Calculated properties

* CaRu2O6 [P-31m]: r2SCAN hole effective mass in the ab plane 1.6 m0, c-axis hole effective mass 3.3 m0
* CaPtIrO6 [P-31c], T = 300 K: r2SCAN κph ∥ a 17 W/m-K, LTC along the b-axis 17 W/m-K, lattice thermal conductivity κl in the c direction 4.4 W/m-K
* ordered Hf0.5Zr0.5AuGa [P-6m2], (0001)-oriented surface, outermost layer Hf, subsurface Au and, on the other side, outermost layer Au, subsurface Ga: r2SCAN averaged surface energy E_surf 1.74 J/m², mean direction-averaged surface stress (tensile positive) -1.7 N/m
* NaMn3Cl8 [C2/m]: r2SCANh (remark: the magnetic order is undecided) total magnetic moment per atom 0.0 μB per atom
* Ca8Mn6Ti2O23 [Pmm2]: r2SCAN+U plasma energy ħω_p 1.98 eV, square root of the mean-square Fermi velocity 6.91 ×10⁵ m/s, bulk resistivity × electron mean free path 90.5 ×10⁻¹⁶ Ω m², plasma frequency along the direction where it is lowest 0.49 eV, largest principal value of ωp 2.89 eV, resistivity scaling figure of merit ρλ for the best axis 45.0 ×10⁻¹⁶ Ω m²
* Sr2Cr2O5 [Pmmm], collinear AFM, moments changing sign from one (001) plane to the next: LDA volume 12 Å^3/atom
* HoPtSi [Pnma]: r2SCAN Re(ε) at 633 nm 2.0, imaginary permittivity ε″ at 633 nm 14
* AgCuGaF6 [C2/c]: r2SCAN+U principal EFG component Vzz at the Ag site 2.97 ×10²¹ V/m², Ag-site field-gradient asymmetry parameter 0.71, principal EFG component Vzz at the Cu site 29.2 ×10²¹ V/m², Cu-site field-gradient asymmetry parameter 0.03, Cu quadrupolar coupling constant CQ (absolute value) 155 MHz, max. NQR freq. (Cu) 77.7 MHz
* Zr3Pd2CuAl3 [P-62m]: r2SCAN ΔEf -0.7 eV per atom
* Nb15Ru [Pm-3m]: r2SCAN temperature coefficient of resistance (TCR) at 300 K 0.36 % per K, electrical resistivity at 77 K 3.4 μΩ-cm, lowest 8 nm nanowire resistivity among the three axes at 300 K 31 μΩ-cm, current-weighted MFP at 300 K 3.2 nm, Drude scattering time τ at 300 K 4.5 fs, κe (Wiedemann–Franz, 300 K) 34 W/m-K
* Ba2CdReO6 [Fm-3m]: r2SCAN E above hull 0.0 meV per atom, atomisation energy per atom 5.31 eV per atom, crystal density 7.66 g/cm3, formation energy with SOC -2.332 eV per atom
* AgAu4Al [Cmmm]: r2SCAN Ag 4d PDOS at EF (states/eV/Ag atom) 0.046, Au 5d PDOS at EF (states/eV/Au atom) 0.083, Al 3p PDOS at EF (states/eV/Al atom) 0.45
* Ba2PdTeO6 [C2/m]: r2SCAN E above hull 62 meV per atom, atomisation energy per atom 4.64 eV per atom, crystal density 6.71 g/cm3, formation energy with SOC -1.887 eV per atom
* C8H12ClCu [P-1]: r2SCAN electronic band gap at the r2SCAN level without SOC 3.88 eV
* La2PtAg [P21/m]: r2SCAN La 5d PDOS at EF (states/eV/La atom) 1.13, La 4f PDOS at EF (states/eV/La atom) 0.11, Pt 5d PDOS at EF (states/eV/Pt atom) 0.13, Ag 4d PDOS at EF (states/eV/Ag atom) 0.037
* C30H18N6 [P-1]: r2SCAN+rVV10 C 2p PDOS per atom integrated over occupied states 2.7, occupied C 2p band centre relative to the VBM -5.09 eV, H 1s PDOS per atom integrated over occupied states 0.7, occupied H 1s band centre relative to the VBM -5.89 eV, N 2p PDOS per atom integrated over occupied states 3.5, occupied N 2p band centre relative to the VBM -3.89 eV
* C10H6Tl2F4N4 [C2/m], external pressure of 2 GPa: HSE06+D3(BJ) (remark: doubtful) mh* (harmonic average over directions) 2.222 m0
* Er3Si5(0001)/Si(111) interface with Sb substituted for Si, impurity sheet density 1.3×10¹⁴ cm⁻²: HSE06 (remark: a lone dopant may differ; an idealized interface; the same calculation in r2SCAN failed its lab check) n-type Schottky barrier height 0.11 eV, hole barrier height 1.04 eV
* ordered SrTe0.8Se0.2 [I4/mmm]: r2SCAN with spin–orbit coupling intrinsic σ/τ along the a axis at 900 K 6.5e-05 ×10¹⁸ per Ω m s, conductivity-to-relaxation-time ratio (undoped, c direction, 900 K) 4.3e-05 ×10¹⁸ per Ω m s
* C10H18N2O6Zn2 [P2_1/c]: r2SCAN+rVV10 44 component of the elastic stiffness tensor in Voigt notation 11.3 GPa, 55 component of the elastic stiffness tensor in Voigt notation 10.8 GPa, 66 component of the elastic stiffness tensor in Voigt notation 12.5 GPa, 15 component of the elastic stiffness tensor in Voigt notation 9.5 GPa, 25 component of the elastic stiffness tensor in Voigt notation 1.9 GPa, 35 component of the elastic stiffness tensor in Voigt notation -1.3 GPa
* ordered CuBSe0.5S1.5 [C2]: r2SCAN (remark: signs depend on the cell's orientation) optical-phonon contribution to the Pockels tensor element r12 -0.38 pm/V, optical-phonon contribution to the Pockels tensor element r52 0.16 pm/V, optical-phonon contribution to the Pockels tensor element r32 0.13 pm/V, optical-phonon contribution to the Pockels tensor element r63 0.11 pm/V, optical-phonon contribution to the Pockels tensor element r61 -0.11 pm/V, optical-phonon contribution to the Pockels tensor element r43 -0.16 pm/V
* CaThI6 [C2/m], two-dimensional structure, 2 monolayers: rVV10 cleavage energy 0.3 J/m²
* HfFe2P2 [I4/mmm]: r2SCAN imaginary part of the interband dielectric function at 0.5 eV 25, imaginary part of the interband dielectric function at 0.75 eV 40, imaginary part of the interband dielectric function at 1 eV 36, imaginary part of the interband dielectric function at 1.25 eV 27, imaginary part of the interband dielectric function at 1.5 eV 18, imaginary part of the interband dielectric function at 2 eV 14
* Ni3In2Sn [P6/mmm]: PBEsol with spin–orbit coupling superconducting transition temperature for μ* = 0.10 0.00 K, superconducting transition temperature for μ* = 0.16 0.00 K
* Zr4AlC3 [P6_3/mmc]: r2SCAN volume 15 Å^3/atom
* Ba2Si3O8 [P2_1/c], T = 300 K: r2SCAN ω at 50% κph accumulation 49 cm^-1, ω at 90% κph accumulation 493 cm^-1
* TiAsTe [Immm]: HSE06 with spin–orbit coupling intrinsic σ/τ along the a axis at 300 K 54 ×10¹⁸ per Ω m s, intrinsic σ/τ along the a axis at 600 K 58 ×10¹⁸ per Ω m s, intrinsic σ/τ along the a axis at 900 K 64 ×10¹⁸ per Ω m s, relaxation-time-normalized electrical conductivity of the undoped crystal parallel to the b axis at 300 K 18 ×10¹⁸ per Ω m s, relaxation-time-normalized electrical conductivity of the undoped crystal parallel to the b axis at 600 K 20 ×10¹⁸ per Ω m s, relaxation-time-normalized electrical conductivity of the undoped crystal parallel to the b axis at 900 K 24 ×10¹⁸ per Ω m s
* Y2Ge2O7 [P-1]: r2SCAN calculated minimum direct band gap 4.44 eV
* γ-MgH2 [Pbcn]: r2SCAN bulk modulus 51 GPa [experiment: bulk modulus 44 GPa (295 K)]
* Zr6TiBi2 [P-62m]: r2SCAN average net Bader charge per Zr atom 0.76 e, average net Bader charge per Ti atom -1.11 e, average net Bader charge per Bi atom -1.71 e
* Zr7C3N4 [Cm], neutral C vacancy (VC) (site 1 of 3), 42-atom supercell: r2SCAN avg. 1NN radial relaxation around the defect (+ outward, − inward) 0.105 Å, maximum change in position of a host atom 0.118 Å
* C12H8Cl2FeN4 [P2_1/c]: r2SCAN+rVV10 E above hull 283 meV per atom, atomisation energy per atom 5.16 eV per atom, crystal density 1.81 g/cm3